Calculated properties

intermetallic Cu4Al3 (Immm); GGA-PBEsol; lowest optical phonon at the zone centre (negative if imaginary): 113.1 cm⁻¹
SbOCl2 (Cm); HSE06+D3; calculated least direct gap: 2.34 eV; calculated band gap with spin-orbit coupling: 2.12 eV; density: 3.89 g/cm³; energy above competing phases: 197 meV/atom
stephanite (Ag5SbS4), Sn_Sb; HSE (remark: further charges may be stable); transition level above valence band (+1/-1): 0.12 eV; transition level below conduction band (+1/-1): 1.44 eV
C7H5KO5S (P-1); r²SCAN+rVV10; hole mass (at 16° from b): 3.7 m_e; hole mass (at 15° from the normal to the bc plane): 12 m_e; hole mass (at 12° from the normal to the ab plane): 32 m_e
MgInAlO4 (P4122); r²SCAN (remark: signs depend on the cell's orientation); Pockels coefficient (r41): 0.02 pm/V
scandium tin selenide (Sc2SnSe) (R-3m); GGA-PBEsol; density of states within about 0.2 eV of the Fermi level: 0.705 states/eV per atom; mean Fermi velocity: 3.175 10⁵ m/s; shear modulus (Hill average): 18.72 GPa; Young's modulus (Hill average): 52.01 GPa; elastic constant C11: 94.10 GPa; elastic constant C12: 58.15 GPa
TiClI3 (P63mc), at p = 1.5 GPa; optB88-vdW (remark: without LO-TO splitting); top optical phonon: 454 cm-1
aluminum gallium telluride (Al2GaTe3) (C2/m); MGGAC (remark: doubtful); mean electron mass: 0.50 m_e
cesium radium chromium fluoride (CsRa2Cr2F11) (I4/mmm); r²SCAN+U; Curie Weiss temperature: -41 K
barium cadmium sulfide (BaCdS2) (Pnma); r²SCAN+rVV10; bulk over shear modulus: 2.04; longitudinal sound speed: 3.98 km/s; transverse sound speed: 2.17 km/s; mean sound speed: 2.42 km/s; Debye temperature: 242 K; minimum lattice thermal conductivity: 0.52 W/(m K)
hexagonal Co(10-11)/orthorhombic Al4CO4(110) junction; r²SCAN+rVV10; shortest distance across: 2.00 Å; interface dipole: 0.0366 eV
C6H6AgClN4O4 (P-1), electrons; r²SCAN + SOC; Seebeck coefficient at 300 K (doping 1e+18 per cm³): -684 μV/K; Seebeck coefficient at 300 K (doping 1e+19 per cm³): -485 μV/K; Seebeck coefficient at 300 K (doping 1e+20 per cm³): -288 μV/K; Seebeck coefficient at 300 K (doping 1e+21 per cm³): -98 μV/K
Na3C4S (Immm); r²SCAN with the coupling to phonons; Sommerfeld coefficient γ in r2SCAN: 5.40 mJ/(mol K²)
zirconium iron cobalt arsenide (Zr4FeCoAs2) (Pm); r²SCAN; mean Bader basin volume (Zr): 15.1 Å³; mean Bader basin volume (Fe): 18.9 Å³; mean Bader basin volume (Co): 18.5 Å³; mean Bader basin volume (As): 22.6 Å³
marcasite FeS2, at p = 4 GPa; PET-OMAD-S (machine-learned potential); bulk modulus: 176 GPa; vs experiment: FeS2 (Pnnm): bulk modulus 146.5 GPa (powder, high-pressure X-ray diffraction)
intermetallic PdCu4Zn (C2/m); r²SCAN; electrons per atom (filled shells, Pd 4d): 9.5; band centre from the Fermi level (filled shells, Pd 4d): -3.31 eV; electrons per atom (filled shells, Cu 3d): 9.8; band centre from the Fermi level (filled shells, Cu 3d): -2.95 eV; electrons per atom (filled shells, Zn 3d): 10; band centre from the Fermi level (filled shells, Zn 3d): -7.62 eV
potassium zinc antimonide (K4ZnSb2) (R-3m), +2% biaxial strain in (10-10), no Poisson relaxation; GGA-PBEsol; calculated smallest direct gap: 0.858 eV
(10-1) Sr2SiTe2S2 surface (P21/m), outermost layer Sr, subsurface Te; r²SCAN+rVV10; surface energy: 0.3 J/m2
rubidium silicide (RbSi) (I41/acd); r²SCAN shifted to the HSE06 gap; refractive index at 589 nm (across c): 3.51; refractive index at 589 nm (along c): 3.50
magnesium nickel manganese oxide (Mg14NiMnO16) (P4/mmm), T = 300 K; r²SCAN+U; frequency below which heat is carried in 100 nm grains (50%): 165 cm-1; frequency below which heat is carried in 100 nm grains (90%): 372 cm-1
Mn2VSbO6 (P21/c); r²SCAN+U; mean phonon frequency (Mn): 182 cm-1; mean phonon frequency (V): 290 cm-1; mean phonon frequency (Sb): 242 cm-1; mean phonon frequency (O): 432 cm-1
Cu3NbO4 (I-42m); r²SCAN (remark: has imaginary modes; without LO-TO splitting); top optical phonon: 698 cm-1
CaGaSn (P63/mmc), at 2 GPa; r²SCAN (remark: doubtful); density of states within about 0.4 eV of the Fermi level: 0.142 states/eV per atom
BaCu2GeS4 (I-42m); rSCAN; energy of formation: -0.9 eV/atom